crystal, space group, system, experiment, theory, remark, result
MgPd₆Al, P4/mmm, -, -, DFT (r2SCAN), -, volume 14.8 Å³/atom
TiCoGe, Pnma, -, -, DFT (r2SCAN), -, Curie Weiss temperature 203 K
ZrTaNb₂, P4/mmm, -, -, DFT (r2SCAN), -, plasma frequency 6.76 eV; rms Fermi velocity 4.62 ×10⁵ m/s; resistivity times mean free path 5.29 ×10⁻¹⁶ Ω m²; lowest plasma frequency 5.85 eV; highest plasma frequency 7.16 eV; resistivity times mean free path along best axis 4.66 ×10⁻¹⁶ Ω m²
CaNiAuSi₂, I4̄m2, -, -, DFT (r2SCAN), -, interband ε2 (0.5 eV) 43; interband ε2 (0.75 eV) 33; interband ε2 (1 eV) 25; interband ε2 (1.25 eV) 16; interband ε2 (1.5 eV) 11; interband ε2 (2 eV) 8.3
BiSeI, Pnma, -, "formation enthalpy = -102.4 kJ/mol (powder, 298 K, EMF with an ionic-liquid electrolyte)", DFT (LDA), doubtful: it includes the strain energy of another functional's geometry, formation energy -0.55 eV/atom
RbLu(SO₄)₂, P2/c, holes, -, r2SCAN + SOC, "The holes are so heavy that they may hop rather than move in bands, which the calculation assumes", Seebeck coefficient at 900 K (doping 1e+18 per cm³) 881 μV/K; Seebeck coefficient at 900 K (doping 1e+19 per cm³) 683 μV/K; Seebeck coefficient at 900 K (doping 1e+20 per cm³) 484 μV/K; Seebeck coefficient at 900 K (doping 1e+21 per cm³) 286 μV/K
EuPdSbO6, P-31c, -, -, DFT (r2SCAN), -, "electrons per atom (filled shells, Eu 5d) 1.0; band centre from the valence band top (filled shells, Eu 5d) -3.18 eV; electrons per atom (filled shells, Eu 4f) 6.2; band centre from the valence band top (filled shells, Eu 4f) -1.09 eV; electrons per atom (filled shells, Pd 4d) 7.8; band centre from the valence band top (filled shells, Pd 4d) -3.70 eV"
C₂₈H₁₂F₄N₄O₂S₂, P1̄, at 4 GPa, -, r2SCAN+D3(BJ), doubtful: the cell isn't fully relaxed, hole mass (harmonic mean over directions) 0.863 m_e